Computed values

| Crystal | Symmetry | Theory | Spin moment of Mn [μB] | experiment |
|---|---|---|---|---|
| K2Mn(SO4)2·2H2O | P-1 | vdW-DF2 | 4.22 | - |
| AlB2-type MnB2 | P6/mmm | HSE06+D3 | 3.42 | ordered moment = 2.6 μB (powder, for Mn, neutron diffraction) |